Calculated properties

Formula & Space group & System & Theory & Remark & Result & measured \\
\hline
Sc3CuAu2 & P4/mmm, No. 123 & - & DFT (r2SCAN) & - & states at Fermi level with spin-orbit coupling 0.64 per eV per atom & - \\
Rb3KHg2F9 & P-3m1, No. 164 & - & DFT (r2SCAN) & - & net moment 0.07 μB per atom & - \\
Li2In3Bi3 & R3m & - & DFT (r2SCAN) & - & net moment 0.00 μB per atom & - \\
LiTeI4 & Cccm & - & r2SCAN+rVV10 & - & colour CIELAB (L*) 77; colour CIELAB (a*) -2; colour CIELAB (b*) 11; colour CIELAB (C*) 12 & - \\
HfTa2Fe9 & R-3m, No. 166 & - & DFT (r2SCAN) & - & mean Bader basin volume (Hf) 14.1 Å³; mean Bader basin volume (Ta) 15.5 Å³; mean Bader basin volume (Fe) 12.9 Å³ & - \\
zirconium digermanide & Cmcm, No. 63 & inner-shell 3d electrons of Ge atoms, reference: germanium, in space group 227 & DFT (r2SCAN) & - & binding energy from the Fermi level 29.08 eV; binding energy shift -0.28 eV; initial state part of the shift 0.03 eV; screening part of the shift -0.31 eV & - \\
tantalum monoarsenide & I4_1md, No. 109 & - & DFT (r2SCAN) & - & interband ε2 (0.5 eV) 37; interband ε2 (0.75 eV) 26; interband ε2 (1 eV) 29; interband ε2 (1.25 eV) 25; interband ε2 (1.5 eV) 19; interband ε2 (2 eV) 19 & - \\
PtAu2Zn3 & P4/mmm, No. 123 & - & PET-MAD-S 1.6 (machine-learned potential) & - & lowest optical phonon at the zone centre (negative if imaginary) 44.47 cm⁻¹ & - \\
Hg2C & Pn-3m, No. 224 & - & r2SCAN+rVV10 & - & calculated least direct gap 1.79 eV & - \\
Li3AgCl4 & R3m, No. 160 & - & G0W0+BSE & - & binding energy of the lowest direct exciton 1.169 eV; energy of the lowest bright exciton 4.375 eV; refractive index at 589 nm with excitons 1.677 & - \\
aluminum orthotantalate & I4_1/a, No. 88 & at a temperature of 300 K & DFT (r2SCAN) & - & median free path (heat carriers) 29 nm; median speed (heat carriers) 3.6 km/s; median lifetime (heat carriers) 7.9 ps & - \\
NpO2(IO3)2 & P21/c & - & r2SCAN+rVV10 & - & magnetisation 0.068 T & - \\
Li3TbDy2S6 & C2/m, No. 12 & - & r2SCAN shifted to the HSE06 gap & 4f levels left out & onset of direct absorption at 1 per μm 3.84 eV; calculated onset above band gap 1.01 eV; onset of direct absorption at 10 per μm 3.90 eV; direct absorption at 589 nm 0.00 per μm; efficiency of an ideal solar cell 0.5 μm thick by direct absorption 0.1 % & - \\
Ba2TeSe3 & Immm & holes & r2SCAN + spin-orbit coupling & The undoped crystal's own electrons and holes change the coefficient by 10 μV/K or more up to 10²¹ per cm³ at 300 K, up to 10²¹ at 600 K and up to 10²¹ at 900 K, and the second set's often at heavier doping and lower temperature too. Those values, of which some even have their sign reversed, hang on the overlap, and on giving electrons and holes the same relaxation time. r2SCAN can close a real gap. HSE06 gives these bands no gap & Seebeck coefficient at 900 K (doping 1e+18 per cm³) -3 μV/K; Seebeck coefficient at 900 K (doping 1e+20 per cm³) -4 μV/K; Seebeck coefficient at 900 K (doping 1e+21 per cm³) -17 μV/K & - \\
RuFeP4 & P2/m, No. 10 & - & DFT (PBEsol) & - & energy of formation -0.67 eV per atom & - \\
BaCu2Te2 & Fddd, No. 70 & - & r2SCAN+rVV10 & - & energy above hull 93 meV/atom; cohesive energy 3.89 eV/atom; density 6.43 g/cm³; formation energy with spin-orbit coupling -0.783 eV/atom & - \\
orthorhombic lanthanum titanium trioxide & Pnma, No. 62 & - & r2SCAN+U & - & energy of formation -3.58 eV per atom & - \\
LiCl & P63mc & - & DFT (r2SCAN) & - & spontaneous polarisation 29.1 μC/cm²; switching barrier upper bound 17.2 meV/atom; polar well depth upper bound -1.4 meV/atom; ideal switching field upper bound 13.0 MV/cm; non-polar reference's energy above the crystal 17.2 meV/atom & - \\
cubic Si (110)/rhombohedral TlBiS2 (01-12), lattice match 2 & - & - & r2SCAN+rVV10 & - & work of separation 1.26 J/m²; shortest distance across 2.14 Å; interface dipole 0.438 eV & - \\
NbNiAl2 & Pmmn & on the lattice of NbNiCu2 & DFT (PBEsol) & - & density of states within about 0.2 eV of the Fermi level 0.728 states/eV per atom & - \\
Ag4NiAu & P4/mmm & on the lattice of Rh4NiAu & hybrid DFT (HSE06) & - & calculated band gap 0.00 eV & - \\
V14WCr & Cmmm, No. 65 & - & DFT (r2SCAN) & - & energy of formation 0.00 eV per atom & - \\
ordered CaMg0.5Zn0.5 & P4/mmm, No. 123 & - & DFT (r2SCAN) & - & interband ε2 (0.5 eV) 24; interband ε2 (0.75 eV) 7.9; interband ε2 (1 eV) 3.9; interband ε2 (1.25 eV) 3.0; interband ε2 (1.5 eV) 9.6; interband ε2 (2 eV) 10 & - \\
Mg2Ag2Au5 & P-1, No. 2 & - & DFT (r2SCAN) & - & states at Fermi level with spin-orbit coupling 0.27 per eV per atom & - \\
Zr2Zn3Ga & Pmm2 & - & DFT (LDA) & - & density of states within about 0.2 eV of the Fermi level 0.534 states/eV per atom & - \\
Bi3AsS3 & R3m, No. 160 & - & DFT (r2SCAN) & - & net moment 0.00 μB per atom & - \\
V2Pd8Al & C2/m, No. 12 & - & DFT (r2SCAN) & - & shear modulus 58.9 GPa; Young's modulus 159 GPa; Poisson ratio 0.35; density 10.1 g/cm³; hydrostatic bulk modulus 175 GPa; universal anisotropy index 1.3 & - \\
In2GaNSb2 (11-20) surface & P3m1, No. 156 & 6.2 Å thick layer & hybrid DFT (HSE06) & doubtful: this k-mesh is coarse for a metal & surface ionization energy 4.99 eV & - \\
GaAl4Sb3As2 & R3m, No. 160 & - & MVS & - & mean electron mass 0.17 electron masses & - \\
SrThOs2Ir2Si4 & P-4m2 & - & DFT (r2SCAN) & - & volume 17.7 Å³ per atom & - \\
Sc2Pd2Zn & Immm, No. 71 & - & r2SCAN+rVV10 & - & density of states within about 0.2 eV of the Fermi level 0.622 states/eV per atom & - \\
hcp rhenium & - & - & DFT (r2SCAN) & - & isotropic Young's modulus 473 GPa; isotropic Poisson's ratio 0.299; elastic constant C11 657 GPa; elastic constant C12 291 GPa; elastic constant C13 228 GPa; elastic constant C33 716 GPa & Young's modulus = 462 GPa (298 K), Poisson's ratio = 0.26 (polycrystal, 298 K), C11 = 612.5 GPa (single crystal, 300 K), C12 = 270 GPa (single crystal, 300 K), C13 = 195.9 GPa (hexagonal, single crystal, 293 K, ultrasonic), C33 = 717 GPa (hexagonal, single crystal, 293 K, ultrasonic) \\